Simulation summary

HSE06 gives Na-ordered gamma-NaCo2O4 a computed direct gap Eg^dir of 2.34 eV. PBEsol predicts that AuVS2 in R-3m, no. 166 (at a pressure of 15 GPa) has a V/N of 14 A^3/atom. Experimentally, AuVS2 (P63/mmc) at ambient pressure has a volume of 16.49 Å³/atom (diffraction). r²SCAN gives the neutral point defect V_Cu in CuGaOS in P2_1/c, no. 14 (at the Cu-rich extreme) an E_form of 0.0 eV. r²SCAN predicts that NiGaSn in F-43m, no. 216 has a volume-normalised absorption cross-section of a small spherical particle in water over 400–700 nm of 12 μm²/μm³ and a volume-normalised absorption cross-section of a small spherical particle in water over 700–1350 nm of 7.9 μm²/μm³. r²SCAN gives Zr11Os4 in Fm-3m, no. 225 a Js of 0.004 T and a spin polarization at the Fermi level of -6 %. r²SCAN gives Sr2InGa in P4/mmm, no. 123 a shear elastic modulus of 24.0 GPa, a Young's modulus of 55.9 GPa, a Poisson's ratio σ of 0.16, a density of 4.74 g cm⁻³, an incompressibility K of 27.7 GPa and a universal anisotropy index (5G_V/GR + KV/KR − 6) of 0.40. HSE06 gives Na2Sr2(SO4)3 in I2_13, no. 199 an optical dielectric constant of 2.28, a minimum optical phonon frequency at q = 0 of -47 cm-1 and a frequency of the highest optical mode at the Γ point (LO–TO splitting included) of 1241 cm-1. HSE06 predicts that Fe on Zn's site in stannite Cu2ZnSiS4 in I-42m has an acceptor ionization energy (0/-) of 2.21 eV and an acceptor level (0/-) below Ec of 0.33 eV. r²SCAN gives CuAlTeSe in Cc, no. 9 a static εr of 10. r²SCAN predicts that La2NiIr3Ga4 in P-4m2, no. 115 has an EFG Vzz (La) of 4.35 ×10²¹ V/m², a La-site field-gradient asymmetry parameter of 0.45, a La quadrupolar coupling magnitude of 21.7 MHz and a highest La NQR frequency of 4.54 MHz. r²SCAN predicts that Nb5Ge3B in P6_3/mcm, no. 193 has a V/N of 15 A^3/atom. r²SCAN predicts that ScAlGe in Cmcm, no. 63 has an intraband plasma frequency Ωp of 4.1 eV, a root-mean-square Fermi velocity of 0.59 ×10⁶ m/s, a logarithmic moment ωln of the Eliashberg function of 21 meV, a coupling-weighted RMS phonon energy of 24 meV, an electron-phonon coupling constant λ times mean square phonon energy of 190 meV² and a phonon energy ħω where cumulative λ(ω) reaches λ/2 of 23 meV.